formula; symmetry; case; method; remark; result; experimental value
Y2CSe; R-3m; -; HSE06; -; "calculated E_g^dir 0.85 eV; calculated band gap including spin-orbit coupling 0.29 eV; calculated min. direct gap (incl. SOC) 0.84 eV"; -
C4HN5; P21/c; uniaxial [100] strain of +0.5%; evGW0@r2SCAN; -; calculated minimum direct band gap 7.211 eV; -
SrMgVF6; P-31c; -; r2SCAN+U; -; "high-frequency edge of the phonon DOS 534 cm-1; highest LO phonon frequency at Γ 534 cm-1; mean vibrational frequency 272 cm-1; Θ_D from the first moment of the phonon DOS 522 K; largest phonon DOS gap 28 cm-1; E_ZPE 50.6 meV atom⁻¹"; -
Y4GeSe2S; P2/m; -; r2SCAN; metallic, and in good metals electrons carry most of the heat; "ratio of bulk modulus to shear modulus 1.54; speed of sound (longitudinal) 5.26 km/s; transverse acoustic velocity 3.10 km/s; average sound speed v_avg 3.44 km/s; Debye temp. 356 K; minimum lattice thermal conductivity 0.77 W/(m K)"; -
K2PdS8O26(0 0 1) surface; P-1; outermost layer O, subsurface O and K, from the bulk band edges; HSE06; -; E_vac − E_VBM 8.05 eV; -
Sr3P4; Fdd2; 600 K; r2SCAN+rVV10; -; "3rd-order/2nd-order force ratio in percent for thermal displacements with classical statistics 29; percentage share of four-phonon interactions in the scattering of heat-conducting phonons 9; percentage of lattice thermal conductivity from wave-like tunnelling 14"; -
AgAlSe2; P42/m; -; r2SCAN0; -; mean atomic volume 30.4 Å³/atom; AgAlSe2 (I-42d): volume 23.83 Å³/atom (diffraction)
Ga2GeS(1 1 0) surface; I-42d; outermost layer Ga2GeS, subsurface Ga2GeS; r2SCAN; -; "shift of the outer Ga atoms toward the vacuum, relative to the slab midplane -0.42 Å; shift of the outer Ge atoms toward the vacuum, relative to the slab midplane 0.50 Å; shift of the outer S atoms toward the vacuum, relative to the slab midplane -0.05 Å"; -
ZnSeO4; I41/a; uniaxial [100] strain of +1.5%; TM; -; median energy of optical excitations 8.990 eV; -
Mg2SeS; R-3m; magnesium interstitial; r2SCAN with HSE06 band edges; further charges may be stable; "(2+/+) thermodynamic transition level above the valence band edge 2.70 eV; (2+/+) thermodynamic transition level below the conduction band edge 0.19 eV"; -
TiAl3(101) [I4/mmm]/Rb2SnCl6(111) [Fm-3m] stack; -; -; r2SCAN+rVV10; this method failed a lab check: work of separation; ideal work of separation (W_sep) 1.37 J/m²; -
PtSnSe; Pca21; -; r2SCAN with spin–orbit coupling; The undoped crystal's own electrons and holes change the coefficient by 10 μV/K or more up to 10¹⁹ per cm³ at 600 K and up to 10²⁰ at 900 K, and the second set's often at heavier doping and lower temperature too. Those values, of which some even have their sign reversed, hang on the gap, and on giving electrons and holes the same relaxation time. r2SCAN usually makes a gap too narrow. HSE06 gives these bands a gap of 0.67 eV; "σ_c/τ (undoped, 300 K) 0.00046 ×10¹⁸ per Ω m s; σ_c/τ (undoped, 600 K) 0.13 ×10¹⁸ per Ω m s; σ_c/τ (undoped, 900 K) 1.1 ×10¹⁸ per Ω m s"; -
ScMnPd2; Fm-3m; -; r2SCAN; -; bulk modulus K 128 GPa; -
KIn4(PF6)4I; I4; -; r2SCAN+rVV10; -; "modulus of rigidity 5 GPa; E 14 GPa"; -
Zn8TeSe7; F-43m; -; r2SCAN; -; net spin moment 0.00 μB per atom; -
MgGa2GeN4; I-42m; -; evGW0 from r2SCAN; -; E_g^dir (evGW₀) 3.96 eV; -
Gd2W2O9; P21/c; -; HSE06; -; "calculated E_g^dir 4.74 eV; calculated band gap including spin-orbit coupling 4.71 eV"; -
Pm-3m SrZrO3(110) on Fm-3m Li2O(111); -; -; r2SCAN+rVV10 with HSE06 band edges; -; "valence band lineup (SrZrO3 measured from Li2O) -0.686 eV; conduction band lineup (SrZrO3 measured from Li2O) -2.50 eV"; -
MgY2Au(1 1 0) surface; P4/mmm; film thickness 12.9 Å; AM05; doubtful: it includes the strain energy of another functional's geometry; E_surf 1.20 J/m²; -
K2Se5S4; P1; -; r2SCAN+rVV10; -; "distance to the convex hull 69 meV atom⁻¹; cohesion energy 2.90 eV/atom; ρ_calc 3.13 g/cm3"; -
glaserite-type Rb3LuV2O8; -; -; r2SCAN; -; "electron effective mass in the ab plane 1.4 mₑ; m_e*[001] 3.2 mₑ"; -
CaLaPt; Amm2; -; r2SCAN; -; "unscreened Drude plasma energy 3.70 eV; lowest bare plasma energy over all polarisations 2.61 eV; lowest plasmon frequency 11.04 eV; plasmonic FOM (−Re ε/Im ε) at 633 nm 0.52; solar absorptance at zero transmittance 46 %; VLT (10 nm film) 44 %"; -
Ni20Ga3B6; Fm-3m; -; r2SCAN; -; bulk modulus K 238 GPa; -
ReSSe; F-43m; -; rSCAN; doubtful: it includes the strain energy of another functional's geometry; heat of formation -0.57 eV/atom; -
ScNbAs; Pnma; -; r2SCAN; -; "average QTAIM charge of Sc 1.46 e; average QTAIM charge of Nb 0.25 e; average QTAIM charge of As -1.71 e"; -
Hf2CrIr2CuGa2; P-4m2; -; MACE-MPA-0 (machine-learned potential); without LO-TO splitting; highest optical phonon frequency at Γ 209 cm-1; -
NaSb2Te4; R-3m; (10-14) surface; r2SCAN+rVV10; -; E_surf 0.31 J/m²; -
A15 Ti3Ir; Pm-3n; Ti 2p core level, reference: titanium, in space group 194; r2SCAN; -; "electron binding energy with the Fermi level taken as zero 453.42 eV; core-level shift (CLS) -0.38 eV; initial-state term of the binding energy shift ΔE_B -0.51 eV; final-state contribution to the core-level shift 0.13 eV"; -
M-YTaO4; C2/c; -; revPBE0; -; "calculated max. energy gap near E_F 6.495 eV; calculated gap between the highest occupied and lowest unoccupied levels 6.495 eV"; band gap 5.0 eV (transmittance)
Sr2PdGa10; I4/mmm; potassium dopant on a strontium site, 1 out of 4; HSE12; -; density of states within about 0.4 eV of the Fermi energy 0.224 states/eV per atom; -
SrCa2Al6; P6/mmm; -; r2SCAN; -; "electric field gradient V_zz at Sr 1.10 ×10²¹ V/m²; η_Q(Sr) 0.00; size of the Sr NMR quadrupolar coupling C_Q 8.14 MHz; highest pure quadrupole resonance frequency of strontium 1.36 MHz; electric field gradient V_zz at Ca 0.31 ×10²¹ V/m²; η_Q(Ca) 0.00"; -
ZrS2; P63mc; -; HSE06; -; CBM effective mass 0.73 mₑ; -